Within PET-OMat-S (machine-learned potential), Fe₃SnAl₂ (P4/mmm) (at the lattice parameters of Fe₃GaAl₂) (remark: without LO-TO splitting) is found to have an ω_max(Γ) of 363 cm⁻¹.
In₇P₅As₂ (R3m) was studied in r2SCAN (remark: without LO-TO splitting), where its ω_max(Γ) equals 332 cm⁻¹.
Rb2CuBr3Cl (Amm2) was studied in PBEsol (remark: not the ground state; without LO-TO splitting), where its ω_max(Γ) equals 276 cm⁻¹.
Within r2SCAN, K₂SnS₆O₂₁ (P3̄) (remark: without LO-TO splitting) is found to have an ω_max(Γ) of 1423 cm⁻¹.
Within r2SCAN, Sc₂PbSb (R3̄m) (remark: without LO-TO splitting) is found to have an ω_max(Γ) of 228 cm⁻¹.
Experiment gives BaO (Fm-3m) a highest zone-centre phonon of 146 cm⁻¹ (infrared TO mode). Within r²SCAN+rVV10, barium oxide (P6₃/mmc) (remark: without LO-TO splitting) is found to have an ω_max(Γ) of 259 cm⁻¹.
TiCr2Mn (F-43m) was studied in LDA (remark: without LO-TO splitting), where its ω_max(Γ) equals 330 cm⁻¹.
DyIrSi (Pnma) was studied in r2SCAN (remark: without LO-TO splitting), where its ω_max(Γ) equals 363 cm⁻¹.